First-principles data

r²SCAN+rVV10 run on orthorhombic RuP2(010) on a SiO2(001) [P4_12_12] substrate, lattice match 2 finished: d_min (film–substrate) = 1.54 Å
r²SCAN+D4 run on trigonal LiSrCuF6 (No. 149), +0.75% uniaxial deformation along [1-100] finished: V/N = 13.0 Å³ per atom
HSE run on orthorhombic MgAlAsO (No. 29) finished: average electron effective mass = 0.23 mₑ
r²SCAN+rVV10 run on monoclinic In2Ga3Bi2 (No. 12) finished: orbital-resolved DOS at EF for In 5s (eV⁻¹ per In atom) = 0.16, orbital-resolved DOS at EF for In 5p (eV⁻¹ per In atom) = 0.21, orbital-resolved DOS at EF for Ga 4s (eV⁻¹ per Ga atom) = 0.087, orbital-resolved DOS at EF for Ga 4p (eV⁻¹ per Ga atom) = 0.25, orbital-resolved DOS at EF for Bi 6s (eV⁻¹ per Bi atom) = 0.032, orbital-resolved DOS at EF for Bi 6p (eV⁻¹ per Bi atom) = 0.48
the bands' velocities (r²SCAN, with PBEsol's spin-orbit correction) run on monoclinic Sn5Se6 (No. 12) finished: unscreened plasma frequency (r2SCAN, spin-orbit corrected where applicable) = 2.66 eV
r²SCAN+rVV10 run on triclinic C22H32CuF2N4O6 (No. 2) finished: VBM offset between the two spin channels = 0.34 eV, energy separation between the spin-up and spin-down conduction band minima = 1.01 eV
r²SCAN+rVV10 run on trigonal TaWSe2Te2 (No. 156), -1% equibiaxial strain in (0001) finished: ε⊥ (normal to the (0001) plane) = 0.366 %
r²SCAN run on monoclinic InGa3P2Sb2 (No. 6), -3% uniaxial deformation along [100] (remark: without LO-TO splitting) finished: top zone-centre optical mode = 349 cm-1
HSE06+SOC run on monoclinic Y4N2Se2S (No. 12), holes finished: thermoelectric power at 600 K and a carrier density of 1e+18 cm⁻³ = 624 uV/K, thermoelectric power at 600 K and a carrier density of 1e+19 cm⁻³ = 426 uV/K, thermoelectric power at 600 K and a carrier density of 1e+20 cm⁻³ = 236 uV/K, thermoelectric power at 600 K and a carrier density of 1e+21 cm⁻³ = 99 uV/K
r²SCAN with HSE06 band edges run on Nb on a SiGe(110) substrate finished: electron injection barrier = 0.60 eV, hole injection barrier = 0.44 eV
r²SCAN+rVV10 run on monoclinic K2AlP2S7 (No. 12) finished: hole effective mass along b = 0.58 mₑ, hole eff. mass (3° from ab-plane normal) = 2.8 mₑ, mh* (3° from a) = 19 mₑ
r²SCAN run on orthorhombic CsPbPO4 (No. 62) finished: elastic constant C11 = 56.4 GPa, elastic constant C12 = 22.8 GPa, elastic constant C13 = 24.5 GPa, elastic constant C22 = 70.7 GPa, elastic constant C23 = 21.3 GPa, elastic constant C33 = 24.0 GPa
r²SCAN run on tetragonal BaEuCu2Te2F2 (No. 99) finished: ΔEf = -2.09 eV atom⁻¹
r²SCAN+U+rVV10 run on monoclinic Cs3CoCl7 (No. 14) finished: mean Bader basin volume V_Bader of Cs = 37.0 Å^3, mean Bader basin volume V_Bader of Co = 8.5 Å^3, mean Bader basin volume V_Bader of Cl = 30.1 Å^3
r²SCANh run on monoclinic barium diselenide (No. 15) finished: V/N = 33.7 Å³ per atom [lab value: volume = 33.10 Å³/atom (diffraction)]
HSE run on monoclinic GdBiO4 (No. 15) finished: theoretical smallest direct gap = 2.29 eV, theoretical band gap in the presence of spin-orbit coupling = 2.24 eV
r²SCAN run on orthorhombic Y3MgIr3Zn2 (No. 38) finished: hyperbolic spectral bandwidth Δ(ħω) = 0.00 eV, average interband dielectric loss factor ε″ over the 800–2500 nm band = 38
r²SCAN run on Rh3Ni2 (R-3m) finished: net magnetic moment μ = 0.50 Bohr magnetons per atom
r²SCAN+rVV10 run on tetragonal Ti2Nb2Te (No. 129) (remark: the magnetic order is undecided) finished: largest atomic magnetic moment = 0.73 Bohr magnetons, magnetisation μ0M = 0.00 T, magnitude of the spin polarisation of the Fermi-level density of states = 0.00 %, energy advantage of parallel spin alignment over the best alternative arrangement = -8 meV per magnetic atom
r²SCAN run on orthorhombic BaSr2SnO5 (No. 71) finished: distance between the nearest tin and oxygen atoms = 2.02 Å, distance between the nearest strontium and oxygen atoms = 2.44 Å, distance between the nearest barium and oxygen atoms = 2.99 Å
r²SCAN with HSE06 band edges run on trigonal MgGeTeO6 (No. 163), Co_Mg center finished: zero-phonon energy for electron capture at a centre of charge +1 = 3.06 eV, structural relaxation energy after a defect of charge +1 captures an electron = 0.66 eV, avg. phonon energy (e⁻ capture at q = +1) = 77 meV, lower-bound estimate of the Huang–Rhys parameter S for electron trapping in charge state +1 = 8.6, peak photon energy emitted if electron capture by the +1 charge state is radiative = 2.39 eV
r²SCAN run on tetragonal LaZnAl3 (No. 119) (remark: metallic, and in good metals electrons carry most of the heat) finished: Wiedemann–Franz estimate of κe at T = 300 K = 26 W m-1 K-1, K/G = 1.89, P-wave velocity VP = 5.25 km s⁻¹, shear sound velocity = 2.92 km s⁻¹, mean sound speed = 3.26 km s⁻¹, Debye temperature θD = 353 K, minimum lattice thermal conductivity κ_min = 0.82 W m-1 K-1
r²SCANh+SOC run on tetragonal lanthanum tantalate (No. 88), (001) plane strained biaxially by +3.6%, remaining dimensions unchanged finished: theoretical direct band gap = 6.141 eV, total energy per atom referenced to zero strain = 32.91 meV/atom, ⟨σ∥⟩ (tension positive) = 9.363 GPa
r²SCAN+U run on La2MnO6 (C2/c), at 300 K finished: κL,a = 2.3 W m-1 K-1, κL along b = 3.3 W m-1 K-1, c-axis phonon thermal conductivity kph = 3.6 W m-1 K-1